compound  space group  system  theory  result  expt.
tetragonal ordered CdSe0.5S0.5  I-42d  temperature: 300, bands: hse06, carriers: electrons, doping: 19  perturbation theory (r²SCAN)  ε_inf specified in the AMSET settings 6.0  -
monoclinic Mo1 O5 P1  C2/c  at 2 GPa  N12  V/N 12.1 Å³/atom  Mo1 O5 P1 (Cc) at ambient pressure: volume = 12.23 Å³/atom (300 K, diffraction)
monoclinic Ge2 Mg2 O8 Sn1  C2/m  -  DFT (r2SCAN)  ΔE_f -2.19 eV per atom  -
hexagonal Ce1 Cl4 H2 Y1  P-6m2  -  r²SCAN+rVV10  ΔE_f -2.08 eV per atom  -
triclinic Al2 Mg1 Se1 Te3  P1  negative charge carriers (e⁻)  r²SCAN + spin-orbit coupling  highest power factor normalised by the relaxation time at 300 K 11 ×10¹⁰ W/(m K² s); highest power factor normalised by the relaxation time at 600 K 36 ×10¹⁰ W/(m K² s); highest power factor normalised by the relaxation time at 900 K 65 ×10¹⁰ W/(m K² s)  -
ZrSe3  P21/m  Se migration by the vacancy mechanism, path: the easiest that leads in all three directions  r²SCAN+rVV10 on a learned potential's paths  activation energy for migration in all three dimensions 3.25 eV  -
NaEuBO3  C2/m  -  DFT (r2SCAN)  magnetization 1.13 T  -
triclinic C20H16Cl2N2O4Zn2  P-1  -  r²SCAN+rVV10  mean N Bader volume 13.1 Å³; mean H Bader volume 6.3 Å³; mean Zn Bader volume 11.0 Å³; mean C Bader volume 9.5 Å³; mean O Bader volume 15.9 Å³; mean Cl Bader volume 35.5 Å³  -
monoclinic Fr1 In5 S8  C2/m  -  DFT (r2SCAN)  energy above the ground-state hull 0.0 meV per atom; crystal density 5.08 g/cc; E_form (SOC) -0.885 eV per atom  -
tetragonal As1 Cu1 La1 O1  P4/nmm  -  DFT (r2SCAN)  EFG V_zz (La) 7.69 ×10²¹ V/m²; electric field gradient asymmetry η at the lanthanum nucleus 0.00; magnitude of the La quadrupole coupling constant 38.3 MHz; maximum lanthanum nuclear quadrupole resonance (NQR) frequency 8.20 MHz; EFG V_zz (Cu) 0.60 ×10²¹ V/m²; electric field gradient asymmetry η at the copper nucleus 0.00  -
tetragonal Be1 Te2 Zn1  P-4m2  at 300 K  r²SCAN+rVV10  50% thermal conductivity accumulation frequency at 100 nm grain size 70 cm-1; 90% thermal conductivity accumulation frequency at 100 nm grain size 113 cm-1  -
tetragonal Al1 Ru1 Sc1 Zr1  P4mm  -  DFT (r2SCAN)  Sc 3d projected DOS at the Fermi level (states/eV per Sc atom) 0.21; Zr 4d projected DOS at the Fermi level (states/eV per Zr atom) 0.48; Ru 4d projected DOS at the Fermi level (states/eV per Ru atom) 0.16; Al 3p projected DOS at the Fermi level (states/eV per Al atom) 0.071  -